Laboratory data

Task: give the experimental result for SiB4 (rhombohedral, B4C type, R-3m, Z = 9, hexagonal axes).
Answer: volume of the unit cell 443.1 Å³, or 9.85 Å³ per atom

Task: give the experimental result for EuNi10P6 (Cmce, 68 atoms per cell, diffraction).
Answer: volume of the unit cell 916.5 Å³, or 13.48 Å³ per atom

Task: give the experimental result for C8H6F3N5O2 (P-1, Z = 2, 298 K, diffraction).
Answer: volume of the unit cell 538.4 Å³, or 11.22 Å³ per atom

Task: give the experimental result for Zn2SnO4 (spinel, Fd-3m, 56 atoms per cell).
Answer: volume of the unit cell 638.3 Å³, or 11.40 Å³ per atom